{"compound": "WMnAl₄", "space_group": "P6₄22, hexagonal", "method": "r2SCAN", "density [g cm⁻³]": 6.43, "energy of cohesion [eV/atom]": 4.39, "electronic density of states at the Fermi level N(E_F) [per eV per atom]": 0.39}
{"compound": "InGaNAs", "space_group": "P3m1, trigonal", "method": "LDA", "formation enthalpy [eV/atom]": 0.09}
{"compound": "LuLi", "space_group": "Pm-3m", "system": "on the lattice of LuAu", "method": "PBEsol", "elastic stiffness constant C44 [GPa]": 37.13, "direction-averaged ω_p [eV]": 3.997, "ρ × λ (directional average) [10⁻¹⁶ Ω m²]": 11.58, "Poisson's ratio ν_H in the Hill approximation": 0.271, "speed of sound (longitudinal, polycrystalline) [km/s]": 3.337}
{"compound": "Be₄SiN₄", "space_group": "Pmm2, orthorhombic", "method": "r2SCAN", "calculated E_gap [eV]": 3.69}
{"compound": "lithium metal (Li)", "space_group": "Fm3̄m, cubic", "method": "r2SCAN", "mean density of states in a window of roughly ±0.4 eV centred on E_F [states/eV per atom]": 0.441, "direction-averaged ω_p [eV]": 6.907, "ρ × λ (directional average) [10⁻¹⁶ Ω m²]": 9.575, "measured": "Li (Im-3m): plasma energy 6.4 eV (by fitting optical data)"}
{"compound": "ThTi₂N₄", "space_group": "Pnma, orthorhombic", "method": "r2SCAN", "formation enthalpy [eV/atom]": -1.83}
{"compound": "CsCl-type LuPd", "method": "r2SCAN", "density [g cm⁻³]": 11.72, "E_compound − E_competing phases [meV/atom]": 7, "energy of cohesion [eV/atom]": 5.16, "electronic density of states at the Fermi level N(E_F) [per eV per atom]": 0.52}
{"compound": "RbInTe2", "space_group": "I4/mcm", "method": "r²SCAN+rVV10", "density [g cm⁻³]": 5.27, "E_compound − E_competing phases [meV/atom]": -85, "energy of cohesion [eV/atom]": 3.02}
{"compound": "Ca₂CrWO₆", "space_group": "P1̄, triclinic", "method": "r²SCAN+U", "density [g cm⁻³]": 5.98, "E_compound − E_competing phases [meV/atom]": 41}
{"compound": "Y₃SbTe₂Cl₂", "space_group": "Cmmm, orthorhombic", "method": "r2SCAN", "density [g cm⁻³]": 4.54, "E_compound − E_competing phases [meV/atom]": 34, "energy of cohesion [eV/atom]": 4.65}
{"compound": "Li4NiWO6", "space_group": "C2", "method": "r2SCAN", "remark": "the magnetic order is undecided", "largest atomic magnetic moment [Bohr magnetons]": 1.62, "volume magnetization μ_0M [T]": 0.00, "energy by which FM order is favored over the best competing order [meV per magnetic atom]": 0.0}
{"compound": "NaLiPdO₂", "space_group": "Imm2, orthorhombic", "method": "r²SCAN+rVV10", "atomic volume [Å³/atom]": 12.0}
{"compound": "Ba2InNbO6", "space_group": "Fm-3m", "method": "PBEsol", "density [g cm⁻³]": 6.80}
{"compound": "LiCuCoF₆", "space_group": "P4₂nm, tetragonal", "method": "r²SCAN+U", "largest atomic magnetic moment [Bohr magnetons]": 3.08, "volume magnetization μ_0M [T]": 0.00, "energy by which FM order is favored over the best competing order [meV per magnetic atom]": -17}
{"compound": "K₅AuO₂I₂", "space_group": "Pbam, orthorhombic", "method": "HSE06", "calculated E_gap [eV]": 3.45}
{"compound": "Ba₂MgWS₆", "space_group": "Fm3̄m, cubic", "method": "HSE06", "calculated E_gap [eV]": 0.37}
{"compound": "AcCuO₃", "space_group": "Pm3̄m, cubic", "method": "r2SCAN", "formation enthalpy [eV/atom]": -2.28}
{"compound": "La₅RhCuAl", "space_group": "Amm2, orthorhombic", "method": "PBE", "calculated E_gap [eV]": 0.00}
{"compound": "Rb2ScInO4", "space_group": "P2/m", "system": "carriers: electrons", "method": "a model fitted to full electron-phonon transport (PBEsol, on bands fitted to HSE06's)", "maximum n-type power factor (direction-averaged, from a model fitted to full matrix elements) [μW/(cm K²)]": 2.6}
{"compound": "Na₃SeF", "space_group": "Pm3̄m, cubic", "method": "a symmetry test for piezoelectricity", "maximum shear piezoelectric coefficient [pC/N]": 0.0}
{"compound": "Sr₃Mn₂O₈", "space_group": "R3̄m, rhombohedral", "method": "r2SCAN", "largest atomic magnetic moment [Bohr magnetons]": 1.44, "volume magnetization μ_0M [T]": 0.00, "energy by which FM order is favored over the best competing order [meV per magnetic atom]": -6}
{"compound": "NaYZnSe₃", "space_group": "Cmcm, orthorhombic", "method": "HSE06", "calculated E_gap [eV]": 2.97}
{"compound": "BeZnS₂", "space_group": "P4̄m2, tetragonal", "method": "SCAN", "atomic volume [Å³/atom]": 16.8}
{"compound": "Ga4PN3", "space_group": "P-43m", "method": "PBEsol", "bulk modulus B [GPa]": 147}